PBEsol run on Ga₂InAs₃ (Cm, #8) finished: theoretical band gap = 0.00 eV
PBE run on PtSc₃O (Pm3̄m, #221) finished: theoretical band gap = 0.00 eV
WC run on TiPbN₂ (R3̄m, #166), at 8 GPa finished: theoretical band gap = 0.00 eV
r2SCAN run on Pb₂Pd₂Ba (I4/mmm, #139) finished: theoretical band gap = 0.00 eV
PBE run on ruthenium oxide (RuO₂) (P4₂/mnm, #136), +0.5% uniaxial strain along [110] finished: theoretical band gap = 0.00 eV; vs measured: unstrained RuO2 (rutile, P42/mnm): band gap 0 eV (metallic, no gap)
HSE06 run on CdLi₂SiO₄ (Pmn2₁, #31) finished: theoretical band gap = 4.58 eV
HSE06 run on bismuth orthoborate (BiBO₃) (Pna2₁, #33) finished: theoretical band gap = 4.88 eV
HSE06@PBE run on Al₂YLaO₆ (P4/mmm, #123), at 4.5 GPa finished: theoretical band gap = 4.93 eV
r2SCAN+rVV10 run on TiCs₂S₃ (Cmcm, #63) finished: theoretical band gap = 1.53 eV
PBE run on Ti₅B₂C₄ (R3̄m, #166) finished: theoretical band gap = 0.00 eV
r2SCANh run on Lu₆Sr₄O₁₃ (C2/m, #12) finished: theoretical band gap = 4.46 eV
HSE06 run on TaTlF₆ (R3̄m, #166) finished: theoretical band gap = 6.90 eV
MS2 run on Ga₃PdSr (Cmcm, #63) finished: theoretical band gap = 0.00 eV
LDA run on GaSc₂N₃ (P3̄m1, #164), on the lattice of Sc2InN3 finished: theoretical band gap = 0.77 eV
PBE run on rock-salt scandium mononitride (Fm3̄m, #225), -1% uniaxial strain along [001] finished: theoretical band gap = 0.00 eV; vs measured: unstrained ScN (rock salt, Fm-3m): band gap 1.2 eV (ARPES)
PBE0@PBE run on periclase (magnesia) finished: theoretical band gap = 7.20 eV; vs measured: band gap 7.8 eV (rock-salt, approximate)
HSE06 run on Fe₂ZnSe₄ (I4̄, #82) finished: theoretical band gap = 1.74 eV
r2SCAN run on Y2Th2SbAs3 (R-3m) finished: theoretical band gap = 0.00 eV
G0W0 with spin-orbit coupling run on LaPbO₂Cl (Cmcm, #63) finished: theoretical band gap = 4.48 eV
PBEsol run on lithium hexafluorophosphate (LiPF₆) (R3̄, #148) finished: theoretical band gap = 7.83 eV
HSE06 run on ScP (F-43m) finished: theoretical band gap = 2.43 eV; vs measured: ScP (Fm-3m): band gap 1.1 eV (p to d gap)
PBEsol run on TiRu₂Nb (Fm3̄m, #225) finished: theoretical band gap = 0.00 eV
HSE06+D3 run on Sb2O3 (Pccn) finished: theoretical band gap = 2.73 eV; vs measured: optical gap 3.32 eV (taking the transition as direct, at an unstated temperature, by diffuse reflectance, on a powder)
HSE06 run on GaCaSiH (P3m1, #156), +3% biaxial strain in the (0001) plane finished: theoretical band gap = 0.50 eV